Li9O4 in P-31m (element: O) was studied in harmonic phonons in HSE06 (as a correction to r2SCAN's), where its upper-to-lower edge frequency ratio of the lowest phonon band gap (HSE06, 1 if no gap) equals 1, its HSE06 zero-point energy equals 79.0 meV/atom, its HSE06 vibrational entropy S_vib at 298 K equals 166 J/(mol K), its heat capacity at 298 K in the harmonic approximation (HSE06) equals 229 J/(mol K), its centroid of the O partial phonon DOS (HSE06) equals 376 1/cm and its HSE06 mean force constant of O equals 145 N/m.
Within harmonic phonons in HSE06 (as a correction to r2SCAN's), ZrSn2 in P6222 is found to have an upper-to-lower edge frequency ratio of the lowest phonon band gap (HSE06, 1 if no gap) of 1, a HSE06 zero-point energy of 24.2 meV/atom, a HSE06 vibrational entropy S_vib at 298 K of 114.9 J/(mol K) and a heat capacity at 298 K in the harmonic approximation (HSE06) of 72.3 J/(mol K).
CuSc3O5 in Pbam (element: Cu) was studied in harmonic phonons in HSE06 (as a correction to r2SCAN's), where its upper-to-lower edge frequency ratio of the lowest phonon band gap (HSE06, 1 if no gap) equals 1, its HSE06 zero-point energy equals 64.0 meV/atom, its HSE06 vibrational entropy S_vib at 298 K equals 174.6 J/(mol K), its heat capacity at 298 K in the harmonic approximation (HSE06) equals 174.6 J/(mol K), its centroid of the Cu partial vibrational density of states (VDOS) in HSE06 equals 138 1/cm and its HSE06 mean force constant of Cu equals 120 N/m.
Within harmonic phonons in HSE06 (with PBEsol+U's Born charges), Ge2VO6 in P42/mnm (element: Ge) is found to have an upper-to-lower edge frequency ratio of the lowest phonon band gap (HSE06, 1 if no gap) of 1, a HSE06 zero-point energy of 82.9 meV/atom, a HSE06 vibrational entropy S_vib at 298 K of 121.5 J/(mol K), a heat capacity at 298 K in the harmonic approximation (HSE06) of 153.0 J/(mol K), a centroid of the Ge partial vibrational density of states (VDOS) in HSE06 of 277 1/cm and a HSE06 mean force constant of Ge of 406 N/m.
SrRh2O4 in Pnma (element: Sr) was studied in harmonic phonons in HSE06 (as a correction to r2SCAN's), where its upper-to-lower edge frequency ratio of the lowest phonon band gap (HSE06, 1 if no gap) equals 1.08, its HSE06 zero-point energy equals 70.2 meV/atom, its HSE06 vibrational entropy S_vib at 298 K equals 119.0 J/(mol K), its heat capacity at 298 K in the harmonic approximation (HSE06) equals 130.2 J/(mol K), its centroid of the Sr partial vibrational density of states (VDOS) in HSE06 equals 168 1/cm and its HSE06 mean force constant of Sr equals 162 N/m.
Cs3Mg3VW3O16 in R3c (element: Mg) was studied in harmonic phonons in HSE06 (as a correction to r2SCAN's) (remark: relaxed again to a c axis 9% longer than its try's), where its upper-to-lower edge frequency ratio of the lowest phonon band gap (HSE06, 1 if no gap) equals 1.28, its HSE06 zero-point energy equals 66.4 meV/atom, its HSE06 vibrational entropy S_vib at 298 K equals 738 J/(mol K), its heat capacity at 298 K in the harmonic approximation (HSE06) equals 489 J/(mol K), its centroid of the Mg partial vibrational density of states (VDOS) in HSE06 equals 363 1/cm and its HSE06 mean force constant of Mg equals 216 N/m.
RbCuS in P63/mmc (element: Cu) was studied in harmonic phonons in HSE06 (as a correction to r2SCAN's), where its upper-to-lower edge frequency ratio of the lowest phonon band gap (HSE06, 1 if no gap) equals 1.14, its HSE06 zero-point energy equals 25.7 meV/atom, its HSE06 vibrational entropy S_vib at 298 K equals 118.2 J/(mol K), its heat capacity at 298 K in the harmonic approximation (HSE06) equals 71.4 J/(mol K), its centroid of the Cu partial vibrational density of states (VDOS) in HSE06 equals 121 1/cm and its HSE06 mean force constant of Cu equals 64 N/m.
Within harmonic phonons in HSE06 (as a correction to r2SCAN's), ZrSi2O6 in P-31m is found to have an upper-to-lower edge frequency ratio of the lowest phonon band gap (HSE06, 1 if no gap) of 1, a HSE06 zero-point energy of 93.9 meV/atom, a HSE06 vibrational entropy S_vib at 298 K of 102.6 J/(mol K) and a heat capacity at 298 K in the harmonic approximation (HSE06) of 139.5 J/(mol K).
Na4Mn5O12 in C2 (element: O) was studied in harmonic phonons in HSE06 (as a correction to r2SCAN's, with PBEsol+U's Born charges), where its upper-to-lower edge frequency ratio of the lowest phonon band gap (HSE06, 1 if no gap) equals 1, its HSE06 zero-point energy equals 72.9 meV/atom, its HSE06 vibrational entropy S_vib at 298 K equals 349 J/(mol K), its heat capacity at 298 K in the harmonic approximation (HSE06) equals 384 J/(mol K), its centroid of the O partial phonon DOS (HSE06) equals 479 1/cm and its HSE06 mean force constant of O equals 238 N/m.
Within harmonic phonons in HSE06+D3 (as a correction to r2SCAN+rVV10's), tellurium dioxide (TeO2) in P-421m (element: O) is found to have an upper-to-lower edge frequency ratio of the lowest phonon band gap (HSE06, 1 if no gap) of 1.04, a HSE06 zero-point energy of 63.0 meV/atom, a HSE06 vibrational entropy S_vib at 298 K of 71.7 J/(mol K), a heat capacity at 298 K in the harmonic approximation (HSE06) of 57.9 J/(mol K), a centroid of the O partial phonon DOS (HSE06) of 419 1/cm and a HSE06 mean force constant of O of 213 N/m. In the lab, TeO2 (P41212) shows a standard entropy of 16.99 cal/(mol K) (298 K) and a heat capacity of 63.9 J/(mol K) (298 K).
Within harmonic phonons in HSE06 (with PBEsol+U's Born charges), CuMg3O4 in I4/mcm (element: O) is found to have an upper-to-lower edge frequency ratio of the lowest phonon band gap (HSE06, 1 if no gap) of 1, a HSE06 zero-point energy of 68.9 meV/atom, a HSE06 vibrational entropy S_vib at 298 K of 124.8 J/(mol K), a heat capacity at 298 K in the harmonic approximation (HSE06) of 152.0 J/(mol K), a centroid of the O partial phonon DOS (HSE06) of 434 1/cm and a HSE06 mean force constant of O of 189 N/m.
Within harmonic phonons in HSE06 (as a correction to r2SCAN's), SiN2 in Pa-3 is found to have an upper-to-lower edge frequency ratio of the lowest phonon band gap (HSE06, 1 if no gap) of 1.15, a HSE06 zero-point energy of 127.6 meV/atom, a HSE06 vibrational entropy S_vib at 298 K of 16.8 J/(mol K) and a heat capacity at 298 K in the harmonic approximation (HSE06) of 33.9 J/(mol K).
Within harmonic phonons in HSE06 (as a correction to r2SCAN's), LuCuO2 in R-3m (element: Cu) is found to have an upper-to-lower edge frequency ratio of the lowest phonon band gap (HSE06, 1 if no gap) of 1.08, a HSE06 zero-point energy of 55.2 meV/atom, a HSE06 vibrational entropy S_vib at 298 K of 101.6 J/(mol K), a heat capacity at 298 K in the harmonic approximation (HSE06) of 81.2 J/(mol K), a centroid of the Cu partial vibrational density of states (VDOS) in HSE06 of 164 1/cm and a HSE06 mean force constant of Cu of 177 N/m.
Within harmonic phonons in HSE06 (as a correction to r2SCAN's), TlPbZrTaO6 in R3m (element: Zr) is found to have an upper-to-lower edge frequency ratio of the lowest phonon band gap (HSE06, 1 if no gap) of 1.03, a HSE06 zero-point energy of 52.6 meV/atom, a HSE06 vibrational entropy S_vib at 298 K of 269 J/(mol K), a heat capacity at 298 K in the harmonic approximation (HSE06) of 207 J/(mol K), a centroid of the Zr partial vibrational density of states (VDOS) in HSE06 of 213 1/cm and a HSE06 mean force constant of Zr of 292 N/m.
α-PbO2-type germanium dioxide (GeO2) (element: Ge) was studied in harmonic phonons in HSE06 (as a correction to r2SCAN's), where its upper-to-lower edge frequency ratio of the lowest phonon band gap (HSE06, 1 if no gap) equals 1.02, its HSE06 zero-point energy equals 85.7 meV/atom, its HSE06 vibrational entropy S_vib at 298 K equals 38.7 J/(mol K), its heat capacity at 298 K in the harmonic approximation (HSE06) equals 50.1 J/(mol K), its centroid of the Ge partial vibrational density of states (VDOS) in HSE06 equals 289 1/cm and its HSE06 mean force constant of Ge equals 435 N/m. In experiments on GeO2 (hexagonal, P3121), the heat capacity is 12.45 cal/(mol K) (298.15 K). In experiments on GeO2 (phase not stated), the standard entropy is 39.7 J/(mol K) (298 K).
zincblende beryllium oxide (BeO) was studied in harmonic phonons in HSE06 (as a correction to r2SCAN's), where its upper-to-lower edge frequency ratio of the lowest phonon band gap (HSE06, 1 if no gap) equals 1.07, its HSE06 zero-point energy equals 118.5 meV/atom, its HSE06 vibrational entropy S_vib at 298 K equals 13.2 J/(mol K) and its heat capacity at 298 K in the harmonic approximation (HSE06) equals 24.6 J/(mol K). When BeO (P63mc) is measured, the standard entropy is 14 J/(mol K) (298.15 K, evaluated compilation). When BeO (α, P63mc) is measured, the heat capacity is 6.11 cal/(mol K) (298 K).